Computed values

formula, space group, case, method, remark, highest Γ-point phonon frequency [cm^-1], measured
AlAsO4, No. 152, -, r2SCAN, without LO-TO splitting, 1027, -
Ba2TlInBr5Cl, No. 1, -, MACE-MPA-0 (machine-learned potential), without LO-TO splitting, 169, -
RuGaGe, F-43m, -, vdW-DF3-opt2, without LO-TO splitting, 180, -
Pt7Ag, Fm-3m, -, EAM (force field), without LO-TO splitting, 197, -
BP, R-3m, -, r2SCAN, without LO-TO splitting, 844, "BP (zinc blende, F-43m): highest zone-centre phonon = 794 cm⁻¹ (300 K, Raman scattering)"
LaSeF, No. 194, under biaxial strain of -1% in the (0001) plane, PBEsol, without LO-TO splitting, 326, -
MoCu4, No. 166, -, EAM (force field), without LO-TO splitting, 245, -
PdCoO2 delafossite, -, under biaxial strain of +1.6% in the (10-10) plane, PET-OMat-S (machine-learned potential), without LO-TO splitting, 653, "unstrained PdCoO2 (delafossite, R-3m): highest zone-centre phonon = 730 cm⁻¹ (single crystal)"
Sn2TeO5, No. 114, -, SevenNet-0 (machine-learned potential), without LO-TO splitting, 716, -
ZnS2O6F2, No. 147, -, r2SCAN+rVV10, without LO-TO splitting, 1245, -
Co4PtAl5, No. 123, -, HSE06, without LO-TO splitting, 443, -
SrGeCl, No. 166, -, PBEsol, without LO-TO splitting, 217, -
La2AgAl7, No. 99, -, HSE06, without LO-TO splitting, 396, -
TiZnPb2, No. 123, -, HSE06, without LO-TO splitting, 168, -
NiFe2ZnN, No. 123, -, N12, without LO-TO splitting, 642, -
Cu2NiF6, C2/m, -, r2SCAN+U, without LO-TO splitting, 532, -
Rb2CdF2Cl2, I4/mmm, -, AM05, without LO-TO splitting, 327, -
C2H3N, No. 14, at 6 gigapascals, PET-OMAD-S+D3(BJ) (machine-learned potential), without LO-TO splitting, 3048, "C2H3N (P21/c) at ambient pressure: highest zone-centre phonon = 3000 cm⁻¹ (81 K, infrared transmission)"
Ga4AlInN6, No. 65, under uniaxial strain of -0.8% in the [001] direction, GFN1-xTB (tight binding), without LO-TO splitting, 468, -
TaCr2, Fd-3m, +1% uniaxial strain along [111], r2SCAN, without LO-TO splitting, 414, -
Mg2SeTe, R-3m, -0.5% uniaxial strain along [1-100], PET-OMat-S (machine-learned potential), without LO-TO splitting, 296, -
In2Te5, C2/m, -, r2SCAN+rVV10, without LO-TO splitting, 203, -
Mg3Hg2SSe4, No. 160, -, PET-OMAD-S (machine-learned potential), without LO-TO splitting, 347, -
TiSnPtS6, No. 156, -, r2SCAN+D3(BJ), without LO-TO splitting, 381, -
Sc4RhCo2Ag, No. 166, -, PET-OMat-S (machine-learned potential), without LO-TO splitting, 258, -
LT-TiPtGe, -, -, r2SCAN, without LO-TO splitting, 249, -
Zr2SnSe3Te3, No. 156, -, LDA, without LO-TO splitting, 241, -
LuScAl4S8, No. 12, lattice fixed to that of LuScIn4S8, PET-MAD-S 1.6 (machine-learned potential), without LO-TO splitting, 285, -
HfAg, P21/m, -, HSE06, without LO-TO splitting, 182, -
HfZrRu2Sb2, No. 115, -, MACE-MPA-0 (machine-learned potential), without LO-TO splitting, 217, -
AgPN2, No. 122, -, HSE06, without LO-TO splitting, 1122, -
Rb2NaRhCl6, No. 164, -, r2SCAN+rVV10, without LO-TO splitting, 319, -